crystal  space group  system  method  remark  result  experiment
RuIr4Ga5  P4/mmm  -  DFT (r2SCAN)  metallic, and in good metals electrons carry most of the heat  bulk over shear modulus 2.60; longitudinal sound speed 5.00 km/s; transverse sound speed 2.52 km/s; mean sound speed 2.83 km/s; Debye temperature 351 K; minimum lattice thermal conductivity 0.97 W/(m K)  -
Rb2HgNbBr6  R-3m  -  r²SCAN+rVV10  -  energy above hull 113 meV/atom; cohesive energy 3.07 eV/atom; density 3.76 g/cm³; formation energy with spin-orbit coupling -1.255 eV/atom  -
Cr1 O7 P2  P2_1  neutral Va_O defect, under O-rich growth conditions, 2a site at x = 0.28, y = 0.14, z = 0.01  r²SCAN+U  -  formation energy 1.39 eV  -
LaCuOTe  P4/nmm  -  hybrid DFT (HSE06)  -  calculated least direct gap 2.21 eV; calculated band gap with spin-orbit coupling 1.98 eV; calculated least direct gap with spin-orbit coupling 1.98 eV  band gap = 2.31 eV (293 K, optical absorption edge), band gap = 2.4 eV (indirect)
Lu1 S8 Ta2 Y1  P2/m  superlattice with 1/1 periodicity  BEEF-vdW  -  formation energy -1.40 eV/atom  -
BaCaTe2  R-3m  -  r²SCAN with spin–orbit coupling  -  undoped Seebeck coefficient with scattering by density of states (900 K) -98 μV/K  -
Ag1 P1 S3  C2/m  -  r²SCAN shifted to the HSE06 gap  -  refractive index at long wavelengths 2.40; electronic permittivity 5.76; refractive index at 589 nm 2.56; birefringence at long wavelengths 0.222; birefringence at 589 nm 0.291; onset of direct absorption at 1 per μm 2.67 eV  -
TlGe3TaO9  P-6c2  -  DFT (r2SCAN)  -  elastic constant (C11) 120 GPa; elastic constant (C12) 30.4 GPa; elastic constant (C13) 58.1 GPa; elastic constant (C33) 173 GPa; elastic constant (C44) 29.1 GPa  -
Sc6 Se4 Te1  C2/m  -  DFT-PBEsol  -  density of states within about 0.4 eV of the Fermi level 0.645 states/eV per atom; shear modulus (Hill average) 37.75 GPa; Young's modulus (Hill average) 97.32 GPa; Poisson's ratio (Hill average) 0.289; longitudinal speed of sound in a polycrystal 5.024 km/s; transverse speed of sound in a polycrystal 2.737 km/s  -
Pb1 Te4 Y2(111) surface  P2/m  -  r²SCAN+rVV10  -  surface energy 0.41 J/m2  -
Ga3 Mg3 Pd2 Ru1  P-62m  -  DFT (r2SCAN)  -  nearest neighbours (Ru–Ga) 2.55 Å; nearest neighbours (Pd–Ga) 2.66 Å; nearest neighbours (Mg–Pd) 2.75 Å  -
La1 Rh1 Si3  Fmm2  -  r²SCAN+rVV10  -  density of states within about 0.4 eV of the Fermi level 0.315 states/eV per atom  -
Cl5 Rb2 Tl1  I4mm  -  hybrid DFT (HSE06)  -  lattice constant a 7.788 Å; lattice constant c 9.429 Å; density 3.209 g/cm³; mean distance to the nearest neighbour 2.759 Å; mean distance from Rb to its 10 nearest neighbours 3.693 Å  -
Zr3Ir2CuZn2Al  Amm2  -  DFT (r2SCAN)  -  electrons per atom (filled shells, Zn 3d) 9.9; band centre from the Fermi level (filled shells, Zn 3d) -7.21 eV; electrons per atom (filled shells, Al 3p) 2.5; band centre from the Fermi level (filled shells, Al 3p) -3.11 eV  -
bcc chromium metal  -  -  r²SCAN+D3  -  longitudinal speed of sound 6.45 km/s; transverse speed of sound 4.33 km/s; Debye temperature 602 K  longitudinal speed of sound = 6.608 km/s (polycrystal, 293 K), transverse speed of sound = 3.992 km/s (298 K, quasi-isotropic), Debye temperature = 630 K (low-temperature value)
Rb2HfBr2Cl4  I4/mmm  -  r²SCAN+rVV10  -  volume 29.7 Å³/atom  -
zincblende cadmium telluride  F-43m  Sn_i migration, q=+2  hybrid DFT (HSE06)  -  migration barrier (in all three dimensions) 0.90 eV  -
Cd1 Mg1 S1 Se1  P3m1  -  r²SCAN+rVV10  -  shear modulus 16.2 GPa; Young's modulus 44.4 GPa; Poisson ratio 0.37; density 4.04 g/cm³; hydrostatic bulk modulus 56.7 GPa; universal anisotropy index 0.16  -
Cs1 P2 S7 V1  C2  -  DFT (r2SCAN)  -  volume 26.1 Å³/atom  volume = 24.78 Å³/atom (293 K, diffraction)
Ca7 Mn5 O22 Sr1 Ti3  P1  -  r²SCAN+U  -  magnetic moment 0.29 μB/atom  -
amorphous La56Y44 oxynitride with 26% N  -  -  r²SCAN with HSE06's shift  a learned potential made the glass  calculated Tauc gap 3.085 eV; refractive index at 633 nm 2.265  -
amorphous zirconium lanthanum aluminum silicon oxide (La/(Zr+La+Al+Si) = 0.31, Al/(Zr+La+Al+Si) = 0.25, Si/(Zr+La+Al+Si) = 0.07)  -  -  r²SCAN+rVV10  a learned potential made the glass  Cahill-Pohl minimum thermal conductivity at 300 K 0.96 W/(m K); Cahill-Pohl minimum thermal conductivity at high temperature 1.1 W/(m K); longitudinal speed of sound 5.40 km/s; transverse speed of sound 2.81 km/s  -
In4AsPSb2  I-4  +2% uniaxial strain along [001], other dimensions held  DFT (r2SCAN)  -  lowest optical phonon at the zone centre (negative if imaginary) 49.85 cm⁻¹  -
Ag2 In1 Zr1  P4mm  -  DFT (r2SCAN)  -  interband ε2 (0.5 eV) 47; interband ε2 (0.75 eV) 33; interband ε2 (1 eV) 23; interband ε2 (1.25 eV) 19; interband ε2 (1.5 eV) 19; interband ε2 (2 eV) 13  -
Ba3La2UAs6  C2/m  -  r²SCAN+rVV10 shifted to the HSE06 gap  -  calculated onset above band gap 0.12 eV; onset of direct absorption at 10 per μm 1.46 eV; direct absorption at 589 nm 42 per μm; efficiency of an ideal solar cell 0.5 μm thick by direct absorption 28.2 %  -
C18H14F4N2O2  P-1  -  r²SCAN+rVV10  -  mean Bader charge (C) 0.32 e; mean Bader charge (H) 0.15 e; mean Bader charge (O) -1.22 e; mean Bader charge (N) -1.33 e; mean Bader charge (F) -0.68 e  -
CaFe2F10  Pc  -  hybrid DFT (HSE06)  -  electronic permittivity 2.41; refractive index 1.55; birefringence 0.006; reflectance below the gap 0.047; electronic polarisability 14.3 Å³ per formula unit  -
As1 Au1 O4  I-4  -  DFT (r2SCAN)  signs depend on the cell's orientation  second-harmonic coefficient (d14) 16.0 pm/V; second-harmonic coefficient (d31) -13.1 pm/V  -
Cs1 Pu1 Se4 V1  P2_1/m  -  r²SCAN+rVV10  -  mean Bader basin volume (Cs) 38.7 Å³; mean Bader basin volume (Pu) 21.7 Å³; mean Bader basin volume (V) 11.0 Å³; mean Bader basin volume (Se) 35.4 Å³  -
CdZn2O3  Cc  electrons  r²SCAN with spin–orbit coupling  The undoped crystal's own electrons and holes change the coefficient by 10 μV/K or more up to 10¹⁸ per cm³ at 900 K, and the second set's often at heavier doping and lower temperature too. Those values hang on the gap, and on giving electrons and holes the same relaxation time. r2SCAN usually makes a gap too narrow. HSE06 gives these bands a gap of 1.72 eV  Seebeck coefficient at 300 K (doping 1e+18 per cm³) -232 μV/K; Seebeck coefficient at 300 K (doping 1e+19 per cm³) -85 μV/K; Seebeck coefficient at 300 K (doping 1e+20 per cm³) -27 μV/K  -
CaLaGaO4  Pnma  -  DFT (r2SCAN)  -  percent change of axes for 1 percent of volume (a) 0.43; percent change of axes for 1 percent of volume (b) 0.27; percent change of axes for 1 percent of volume (c) 0.30  -
Ga2 Gd3  I4/mcm  155Gd Mössbauer spectroscopy  DFT (r2SCAN)  -  mean isomer shift against a source in SmPd3 0.31 mm/s  -